First-principles data

| Compound | Symmetry | Case | expt. | Theory | Remark | Result |
|---|---|---|---|---|---|---|
| Na2Mg2PSb | P4mm | - | - | DFT (PBEsol) | - | lattice constant a 4.445 Å; lattice constant c 7.284 Å; density 2.854 g/cm³; mean distance to the nearest neighbour 2.802 Å |
| sulfur (S) | C2/c | under an applied pressure of 1.5 GPa | S (C2/c): a = 12.533, b = 10.275 Å (single crystal, 163 K, single-crystal X-ray diffraction, on the paper's own axes); S (S10, C2/c) at ambient pressure: density = 2.103 g/cm³ (163 K) | HSE06+D3 | - | lattice constant a 5.298 Å; lattice constant b 7.596 Å; lattice constant c 5.107 Å; density 2.278 g/cm³; mean distance to the nearest neighbour 1.970 Å; shortest distance from S to its first shell of neighbours 1.970 Å |
| NbIrZn | P-62m | - | - | r2SCAN meta-GGA | - | lattice constant a 7.399 Å; lattice constant c 2.891 Å |
| SbS2 | C2/m | - | - | r2SCAN+D3(BJ) | - | lattice constant a 15.28 Å; lattice constant b 3.905 Å; lattice constant c 11.59 Å |
| TaPt2SSe5 | P3m1 | Sb substituting for S, 1 in 4 | - | r2SCAN+D3(BJ) | - | lattice constant a 3.638 Å; lattice constant c 16.88 Å; mean distance from the doped site to its 3 nearest neighbours 2.616 Å; change in volume per atom 0.243 % |
| Al7PAs2Sb4 | R3m | under an applied pressure of 2 GPa | - | HSE06 hybrid DFT | - | lattice constant a 4.149 Å; lattice constant c 71.42 Å; density 4.009 g/cm³; mean distance to the nearest neighbour 2.500 Å; shortest distance from Al to its first shell of neighbours 2.354 Å; longest distance from Al to its first shell of neighbours 2.638 Å |
| Hf6CoP2 | P31m | substitutional Ta impurity at the Hf site (14-fold site), 1-in-18 replacement | - | r2SCAN meta-GGA | - | lattice constant a 7.267 Å; lattice constant c 3.481 Å; mean distance from the doped site to its 2 nearest neighbours 2.469 Å; change in volume per atom -0.782 % |
| Na2TlPSe4 | I-42m | under an applied pressure of 2 GPa | - | r2SCAN meta-GGA | - | lattice constant a 7.299 Å; lattice constant c 7.892 Å; density 4.718 g/cm³; mean distance to the nearest neighbour 2.492 Å; shortest distance from Tl to its first shell of neighbours 3.330 Å; longest distance from Tl to its first shell of neighbours 4.148 Å |
| Ba2ZnBi2 | Ibam | uniaxial strain ∥ [010]: -1.2% | Ba2ZnBi2 (Ibam): a = 7.28, b = 14.325, c = 7.089 Å (200 K, diffraction, on the paper's own axes) | HSE06 hybrid DFT | - | lattice constant a 7.381 Å; lattice constant b 14.28 Å; lattice constant c 7.154 Å; density 6.677 g/cm³; mean distance to the nearest neighbour 3.080 Å; shortest distance from Ba to its first shell of neighbours 3.411 Å |
| chalcopyrite silver aluminium selenide | I-42d | substitutional Co impurity at the Al site, doped with 25% cobalt | - | r2SCAN meta-GGA | - | lattice constant a 5.951 Å; lattice constant c 10.98 Å; mean distance from the doped site to its 4 nearest neighbours 2.373 Å; change in volume per atom -1.288 % |
| O3-LCO | - | - | a = 2.82, c = 14.06 Å (layered) | vdW-DF2 | - | lattice constant a 2.903 Å; lattice constant c 14.229 Å |
| boron subphosphide (B6P) | R-3m | - | a = 5.984, c = 11.85 Å (rhombohedral, hexagonal axes) | BLYP | - | lattice constant a 6.026 Å; lattice constant c 11.940 Å |
| BaIrSnGe | P4/nmm | substitutional Pt impurity at the Ir site, 1-in-8 replacement | - | r2SCAN meta-GGA | - | lattice constant a 4.214 Å; lattice constant c 12.17 Å; mean distance from the doped site to its 4 nearest neighbours 2.512 Å; change in volume per atom -0.124 % |
| VMo2CrN4 | P3m1 | - | - | DFT (PBEsol) | - | lattice constant a 2.772 Å; lattice constant c 10.80 Å |
| CaNi3Al2 | P6/mmm | - | - | r2SCAN meta-GGA | - | lattice constant a 5.249 Å; lattice constant c 3.743 Å; density 5.022 g/cm³; mean distance to the nearest neighbour 2.512 Å |
| Heusler MnCo2Si | Fm-3m | substitutional Au impurity at the Co site, 1-in-16 replacement | - | r2SCAN meta-GGA | - | lattice constant a 5.645 Å; mean distance from the doped site to its 8 nearest neighbours 2.561 Å; change in volume per atom 3.341 % |
| beta-beryllium nitride | - | - | a = 2.841, c = 9.693 Å (diffraction), density = 2.71 g/cm³ (β, hexagonal, theoretical (X-ray) density) | HSE06 hybrid DFT | - | lattice constant a 2.828 Å; lattice constant c 9.698 Å; density 2.721 g/cm³; mean distance to the nearest neighbour 1.680 Å; shortest distance from Be to its first shell of neighbours 1.633 Å; longest distance from Be to its first shell of neighbours 1.800 Å |
| monoclinic CaSi2O5 | - | - | a = 6.342 Å (single crystal, single-crystal X-ray diffraction at room pressure, on the paper's own axes) | vdW-DF-cx | - | lattice constant a 6.349 Å; lattice constant b 8.419 Å; lattice constant c 6.573 Å; cell angle β 113.16 degrees |
| TiCoNi2 | P4/mmm | - | - | DFT (PBEsol) | - | lattice constant a 3.502 Å; lattice constant c 3.636 Å; density 8.346 g/cm³; mean distance to the nearest neighbour 2.477 Å; shortest distance from Ti to its first shell of neighbours 2.477 Å; longest distance from Ti to its first shell of neighbours 2.524 Å |
| HfVS4 | P-3m1 | substitutional Sb impurity at the Hf site, 1-in-6 replacement | - | r2SCAN+D3(BJ) | - | lattice constant a 3.491 Å; lattice constant c 22.85 Å; mean distance from the doped site to its 6 nearest neighbours 2.551 Å; change in volume per atom 1.331 % |
| CeRu2As2 | I4/mmm | +1% isotropic strain within the (001) plane | unstrained CeRu2As2 (I4/mmm): a = 4.17, c = 10.387 Å (300 K, powder XRD) | DFT (PBEsol) | - | lattice constant a 4.184 Å; lattice constant c 10.11 Å; density 9.234 g/cm³; mean distance to the nearest neighbour 2.590 Å; shortest distance from Ru to its first shell of neighbours 2.430 Å; longest distance from Ru to its first shell of neighbours 2.430 Å |
| Ca4GeTe2S3 | C2 | uniaxial strain ∥ [100]: -2.4% | - | HSE06 hybrid DFT | - | lattice constant a 12.93 Å; lattice constant b 6.076 Å; lattice constant c 9.261 Å; density 3.680 g/cm³; mean distance to the nearest neighbour 2.756 Å; shortest distance from S to its first shell of neighbours 2.404 Å |
| MgZnHg2Te4 | I-42m | - | - | HSE06 hybrid DFT | - | lattice constant a 6.450 Å; lattice constant c 12.79 Å; density 6.250 g/cm³; mean distance to the nearest neighbour 2.730 Å; shortest distance from Zn to its first shell of neighbours 2.673 Å; longest distance from Zn to its first shell of neighbours 2.673 Å |
| monoclinic strontium aluminate | - | - | a = 8.447, b = 8.816, c = 5.163 Å (diffraction, on the paper's own axes) | BLYP | - | lattice constant a 5.245 Å; lattice constant b 8.999 Å; lattice constant c 8.621 Å; cell angle β 93.54 degrees |
| In2HfSe3 | P21/m | - | - | rev-vdW-DF2 | - | lattice constant a 8.146 Å; lattice constant b 3.838 Å; lattice constant c 10.57 Å; density 6.545 g/cm³; mean distance to the nearest neighbour 2.773 Å; β of the conventional cell 97.97 ° |
| U2RuGa8 | P4/mmm | uniaxial strain ∥ [001]: +1.6% | unstrained U2RuGa8 (P4/mmm): a = 4.293, c = 11.059 Å (diffraction) | DFT (PBEsol) | not the ground state | lattice constant a 4.223 Å; lattice constant c 11.04 Å; density 9.570 g/cm³; mean distance to the nearest neighbour 2.754 Å; shortest distance from U to its first shell of neighbours 2.940 Å; longest distance from U to its first shell of neighbours 3.410 Å |
| AuZn | P213 | - | - | r2SCAN meta-GGA | - | lattice constant a 5.027 Å |
| rock-salt magnesium selenide | - | substitutional Nb impurity at the Mg site, 1-in-16 replacement | - | r2SCAN meta-GGA | - | lattice constant a 5.468 Å; mean distance from the doped site to its 6 nearest neighbours 2.746 Å; change in volume per atom 0.217 % |
| magnesium orthoborate (Mg3(BO3)2) | Pnnm | - | a = 4.497, b = 5.398, c = 8.416 Å (diffraction, on the paper's own axes) | revPBE | - | lattice constant a 4.572 Å; lattice constant b 5.518 Å; lattice constant c 8.581 Å |
| platinum dibismuthide (PtBi2) | P-3m1 | - | - | r2SCAN meta-GGA | - | lattice constant a 4.134 Å; lattice constant c 5.569 Å |
| MnPd2In | Fm-3m | substitutional Fe impurity at the Mn site, 1-in-8 replacement | - | r2SCAN meta-GGA | - | lattice constant a 6.366 Å; mean distance from the doped site to its 8 nearest neighbours 2.719 Å; change in volume per atom -0.454 % |
| Ga3Al2N4P | R3m | - | - | r2SCAN meta-GGA | - | lattice constant a 3.259 Å; lattice constant c 40.74 Å; density 4.654 g/cm³; mean distance to the nearest neighbour 1.957 Å |